Simulation summary

At the derived from G0W0 from r²SCAN level, Ge2TeSe (P6_3mc, no. 186) shows a calculated band gap by G0W0 of 0.39 eV.

At the r²SCAN+rVV10 level, the (0001) face of HgSb2F12 (R-3, no. 148) shows a surface semilocal ionisation energy of 11.03 eV and a surface semilocal electron affinity of 7.35 eV.

At the DFT-HSE06 level, Zn5SeS4 (Imm2) shows a net moment of 0.0 μB per atom.

According to DFT-PBE, HgAgF8 (Imm2, no. 44) has a density of 3.99 g/cm³, an energy above competing phases of 13 meV/atom, a cohesive energy of 2.03 eV/atom and a states at Fermi level of 1.24 per eV per atom.

At the DFT-HSE06 level, ZnMg2N2 (C2/c, no. 15) shows a calculated least direct gap of 2.15 eV and a density of 4.06 g/cm³.

At the r²SCAN, static, by perturbation theory level, CdKBS3 (P1, no. 1) shows a powder-averaged static d of 18.22 pm/V and a largest static d for like polarisations of 37.75 pm/V.

According to r²SCAN+rVV10, SiBO3Cl (P2_1, no. 4) has a density of 2.12 g/cm³ and a cohesive energy of 5.99 eV/atom.

At the r²SCAN+rVV10 level, Al2La2I (P-6m2, no. 187) shows a lowest plasma frequency of any direction of 1.17 eV, a highest plasma frequency of any direction of 3.45 eV, a root-mean-square Fermi velocity of 4.58 10⁵ m/s, a resistivity times mean free path of 27.9 10⁻¹⁶ Ω m², a resistivity times mean free path, along the best axis of 20.0 10⁻¹⁶ Ω m² and a resistivity times mean free path, along the worst axis of 132.4 10⁻¹⁶ Ω m².

At the r²SCAN+rVV10 level, Nb2CN (P-6m2, no. 187) shows a volume of 11 Å³ per atom.

At the DFT-HSE06 level, Zn3YN3 (P6_3/m, no. 176) shows a volume of 14 Å³ per atom.

At the PBE+D3(BJ) level, LaCu2 (P6/mmm) shows a density of states within about 0.2 eV of the Fermi level of 0.626 states/eV per atom and a mean Fermi velocity of 5.274 10⁵ m/s.

According to DFT-r2SCAN, marcasite-type MnSb2 (Pnnm) (no spin) has a bulk modulus of 103 GPa.

At the r²SCAN level, 350 °C-annealed GaSb with an AlSb content of 40% and beryllium doping of 10^19.91 cm⁻³ (growth conditions: 700 °C, anion share 0.92, 10^−3 bar hydrogen) shows a log10 of the holes per cm³ of 19.91, an acceptor level of 0.0177 eV, a log10 of the solubility per cm³ of 20.50 and a supersaturation of -0.327 eV.

According to PBE+D3(BJ), WMoS4 (P-6m2) (+2% biaxial strain in the (0001) plane, other dimensions held) has an energy relative to the unstrained cell of 11.88 meV/atom and a mean in-plane stress, positive in tension of 5.487 GPa.

At the DFT-PBEsol level, TiAgCu2 (I-4m2) shows a lowest optical phonon at the zone centre (negative if imaginary) of 143.4 cm⁻¹, a resistivity from phonons at 300 K (in the basal plane) of 27.38 μΩ cm, a resistivity from phonons at 300 K (along c) of 61.00 μΩ cm, an electron-phonon coupling constant λ of 0.387 and an electrons' mean free path at 300 K of 3.766 nm.

At the PET-OMAD-S (machine-learned potential) level, Zn2CdSe2Te (P3m1, no. 156) shows an energy of formation of -0.5 eV per atom.

According to r²SCAN+rVV10, CuAgTl2Te2 (P2_1/m, no. 11) has a bulk modulus of 47 GPa.

According to DFT-r2SCAN, Tl3CsI4 (R-3m, no. 166) has an energy of formation of -1.0 eV per atom.

According to DFT-r2SCAN, Pd8Ho3Te4 (Pm-3m, no. 221) has a density of 10.31 g/cm³ and a states at Fermi level of 0.31 per eV per atom.

According to DFT-r2SCAN, NaMnP (P4/nmm) has a largest atomic moment of 3.76 μB, a magnetisation of 0.00 T and a lead of parallel spins over the best other order of -543 meV per magnetic atom. Experimentally, it has an ordered moment of 3.63 μB (powder, for Mn, 15 K, neutron diffraction).

According to PBE+D3(BJ), a nanosheet of 3R-molybdenum diselenide (number of layers: 3) has a cleavage energy of 0.6 J/m².

At the r²SCAN+rVV10 level, Mg4OF6 (P6_3mc, no. 186) shows an energy of formation of -3.5 eV per atom.

According to PET-OMAD-S (machine-learned potential), KF (Fm-3m) has a volume of 19 Å³ per atom. In experiments on it, the volume is 19.11 Å³/atom (diffraction).

According to DFT-PBEsol, GaInN2 (R-3m, no. 166) (under biaxial strain of -3% in the (0001) plane) has a strain normal to the (0001) plane of 1.438 %.

According to DFT-PBEsol, NbP (niobium phosphide) (P-6m2, no. 187) has a resistivity times mean free path, ρλ (in the basal plane) of 45.34 10⁻¹⁶ Ω m² and a resistivity times mean free path, ρλ (along c) of 30.47 10⁻¹⁶ Ω m².

At the PET-MAD-S 1.6 (machine-learned potential) level, InCuAg2 (I-4m2, no. 119) shows a lowest optical phonon at the zone centre (negative if imaginary) of 94.91 cm⁻¹.

According to DFT-r2SCAN, MnKTe2 (I-4m2, no. 119) has an energy of formation of -0.7 eV per atom.

At the DFT-r2SCAN level, vacancy-ordered double perovskite potassium hexachlorotitanate shows a volume of 26 Å³ per atom. Experimentally, it has a volume of 26.08 Å³/atom (diffraction).

At the DFT-r2SCAN level, Be2Nb4TiSi (I4/mcm, no. 140) shows an energy of formation of -0.3 eV per atom.

At the DFT-r2SCAN level, ZnSO4 (zinc sulfate) (P3_121, no. 152) (NSP calculation) shows a density of 3.42 g/cm³ and a cohesive energy of 4.19 eV/atom. When ZnSO4 (Pnma) is measured, the cohesive energy is 2389 kJ/mol, or 4.1267 eV per atom (enthalpy of atomisation at 298.15 K). When ZnSO4 (zinkosite, Pnma) is measured, the density is 3.883 g/cm³ (298 K).

According to DFT (LDA), Sn2CSi5 (Cmm2, no. 35) has a volume of 20 Å³ per atom.

According to DFT-r2SCAN, KPbLaSe3 (Cmcm) has an energy of formation of -1.6 eV per atom.